Computed values

stishovite (silicon(IV) oxide) [P4_2/mnm, tetragonal], +1% uniaxial deformation along [110] | GW (G0W0 from PBE) | calculated minimum vertical band gap 8.134 eV; vs lab value: unstrained SiO2 (P42/mnm): optical gap = 8.75 eV (single crystal, 290 K, optical absorption threshold)
zinc-blende CdS [F-43m] | GW (G0W0 from PBE) | calculated minimum vertical band gap 1.942 eV; vs lab value: band gap = 2.4 eV (zincblende, 300 K, direct)
wurtzite zinc monosulfide, +0.8% (0001) biaxial strain | HSE03 | calculated minimum vertical band gap 3.306 eV; vs lab value: unstrained ZnS (P63mc): band gap = 3.87 eV
cadmium metastannate [R32, rhombohedral], +3% (0001) biaxial strain | PBE+D3(BJ) (remark: doubtful: the gap is so narrow that the bands may be crossed or inverted) | calculated minimum vertical band gap 0.297 eV; vs lab value: unstrained CdSnO3 (Pnma): band gap = 3.0 eV (powder)